{"compound": "2H-AlCuO2", "method": "r²SCAN+rVV10", "volume [Å^3/atom]": 10, "measured": "volume = 9.99 Å³/atom (diffraction)"}
{"compound": "cerium yttrium aluminum oxide CeYAl2O6", "space_group": "Imm2", "method": "r²SCAN+U", "volume [Å^3/atom]": 10}
{"compound": "Ca2Ba2Sb2F", "space_group": "I4/mmm", "method": "r²SCAN+rVV10", "volume [Å^3/atom]": 31}
{"compound": "intermetallic Ag6Au5Zn", "space_group": "C2/m", "method": "r2SCAN", "volume [Å^3/atom]": 17}
{"compound": "GeS2", "space_group": "P21/c", "method": "rVV10", "volume [Å^3/atom]": 25, "measured": "GeS2 (I-42d): volume = 22.88 Å³/atom (diffraction)"}
{"compound": "yttrium gallium aluminum arsenide Y2Ga2Al3As7", "space_group": "R3m", "method": "PBEsol", "volume [Å^3/atom]": 25}
{"compound": "sodium copper selenide NaCuSe", "space_group": "P4/nmm", "method": "r2SCAN", "volume [Å^3/atom]": 19, "measured": "volume = 19.11 Å³/atom (diffraction)"}
{"compound": "YRuPdGe2", "space_group": "I-4m2", "method": "r2SCAN", "volume [Å^3/atom]": 18}
{"compound": "GaZnMgAgS4", "space_group": "I-4", "method": "r2SCAN", "volume [Å^3/atom]": 21}
{"compound": "Sr5CoP4", "space_group": "P-4m2", "method": "r2SCAN", "volume [Å^3/atom]": 28}
{"compound": "CdTe", "space_group": "Pnma", "method": "Stillinger-Weber (force field)", "volume [Å^3/atom]": 41, "measured": "CdTe (F-43m): volume = 34.01 Å³/atom (diffraction)"}
{"compound": "indium platinum telluride InPt2Te3", "space_group": "P-3m1", "method": "mBEEF", "volume [Å^3/atom]": 23}
{"compound": "lanthanum copper oxide La6Cu6O17", "space_group": "C2/m", "method": "r2SCAN", "volume [Å^3/atom]": 14}
{"compound": "lithium aluminum niobium oxide Li4Al3NbO8", "space_group": "P63/mmc", "method": "r2SCAN", "volume [Å^3/atom]": 8}
{"compound": "magnesium molybdenum nitride Mg3MoN4", "space_group": "Fmm2", "method": "r2SCAN", "volume [Å^3/atom]": 10}
{"compound": "FeCmO3", "space_group": "Pnma", "method": "r²SCAN+U", "volume [Å^3/atom]": 12}